First-principles data

tetragonal ZrOS (P4/nmm), temperature: 300 by PET-OMat, anharmonic (SCPH), at 300 K, on a structure that the potential relaxed and DFT didn't -> volume at 300 K by SCPH in a learned potential 14.08 Å³ per atom, vibrational entropy at 300 K by SCPH in a learned potential 62.4 J/(mol K) [expt.: ZrOS (P213): volume 15.40 Å³/atom (diffraction)]